Simulation summary

formula; symmetry; method; remark; ΔHf [eV atom⁻¹]; measured
RuPt₃; No. 65; TPSS; -; 0.06; -
SrAgIn; No. 44; r2SCAN meta-GGA; -; -0.46; -
Be₂GeON₂; No. 156; r2SCAN meta-GGA; -; -1.32; -
BaRh₂Sn; No. 59; LDA+SOC; -; -0.40; -
NiRhTe₄; No. 10; r2SCAN+rVV10; -; -0.36; -
Nb₆GaC₄; No. 63; r2SCAN meta-GGA; -; -0.64; -
Np₂Rh₃As; No. 166; r2SCAN meta-GGA; -; -0.82; -
LaRh₂Ga₉; No. 191; r2SCAN meta-GGA; -; -0.46; -
Ti₅MnFe₆; No. 71; r2SCAN meta-GGA; -; -0.14; -
Ba₈Pt₄Sc₃O₁₈; No. 221; r2SCAN meta-GGA; -; -2.56; -
yttrium oxyorthogermanate (Y₂GeO₅); No. 15; DFT (PBEsol); -; -3.04; -
NbNi₂Zn; No. 123; SCAN; -; -0.21; -
Si₂Te; No. 63; r2SCAN+rVV10; -; 0.00; -
Zr₂Fe₃Al; No. 194; r2SCAN meta-GGA; -; -0.31; -
Ti₃SnO₇; No. 11; r2SCAN meta-GGA; -; -2.94; -
TiAgZn; No. 129; r2SCAN meta-GGA; -; -0.11; -
ZrNb₃C₂N₂; No. 123; r2SCAN meta-GGA; -; -1.04; -
In5Ga3P4As4; R3m; DFT (PBEsol); -; -0.22; -
RbCoZnH₆; No. 149; r2SCAN meta-GGA; -; -0.15; -
Ti₃SiN₂; No. 194; DFT (PBEsol); -; -1.55; -
yttrium fluoride (YF₃); No. 194; SevenNet-0 (machine-learned potential); -; -4.01; YF3 (Pnma): formation enthalpy = -1718.8 kJ/mol (298 K)
Ag₄HgGe₂S₇; No. 9; r2SCAN meta-GGA; -; -0.30; -
CaNiSi; No. 129; r2SCAN meta-GGA; -; -0.58; -
L12 Pt3Ga; Pm-3m; BEEF-vdW; -; -0.41; formation enthalpy = -165 kJ/mol (powder, direct synthesis calorimetry at 1373 K)
Ba2SrCa3Mg6; C2/m; SevenNet-0 (machine-learned potential); -; -0.05; -
ErMoO4Br; P-1; HSE06 hybrid DFT; -; -2.50; -
CuScSe₂; No. 62; r2SCAN meta-GGA; -; -1.28; -
V₃GaC; No. 221; MS-B86bl; doubtful; -0.32; -
Li2CdSiS4; Pmn21; r2SCAN meta-GGA; -; -1.14; -
WRu₂Cu; No. 225; RPA@r2SCAN; -; 0.10; -
LaCrReO6; P-31c; r2SCAN+U; -; -2.57; -
Ba4Mn2O7; Cmce; r2SCAN+U; -; -2.68; -